Computed values

1. orthorhombic Tl₂Fe₃S₄ [Ibam]: DFT (r2SCAN) mass density 6.00 g cm⁻³, formation energy with respect to competing phases -15 meV atom⁻¹, cohesive energy Ec 3.88 eV per atom; vs experiment: density = 6.15 g/cm³ (Cs2Mn3S4 type, X-ray density, X-ray diffraction)
2. orthorhombic Sr₅Sn₂P₆ [Pbam]: DFT (r2SCAN) average volume per atom 27.1 A^3/atom
3. rhombohedral CrMnAs [R3̄m]: DFT (r2SCAN) mass density 5.68 g cm⁻³, cohesive energy Ec 3.45 eV per atom
4. Hf3Nb3H [Pmm2]: DFT (r2SCAN) average volume per atom 17.7 A^3/atom
5. L12 AuCu₃, V_Au⁰, calculated in a cell of 32 atoms: WC DOS near EF (about ±0.4 eV) 0.292 states/eV per atom
6. Mg–As in Ga32In4N36: HSE06 with charge correction, and PBE+U band edges corrected to HSE06 defect level position above Ev 1.162 eV
7. HfSiC2 [P-4m2], -2% uniaxial strain along [100]: DFT (PBEsol) unit-cell edge length c 4.838 Å, mass density 7.487 g cm⁻³, average nearest-neighbor distance 1.978 Å, shortest center-to-vertex distance in the C coordination polyhedron 1.921 Å, largest C–ligand distance in the first coordination shell 2.134 Å, mean strain normal to the load axis 0.465 %
8. fluorite-type LaH₂: DFT (PBEsol) DOS near EF (about ±0.2 eV) 0.318 states/eV per atom, average Fermi velocity 5.074 10⁵ m/s, unscreened plasma energy averaged over polarisation directions 3.940 eV, direction-averaged ρλ 16.76 10⁻¹⁶ Ω m²; vs experiment: LaH2 (Fm-3m): plasma energy = 3.88 eV (film, ellipsometry)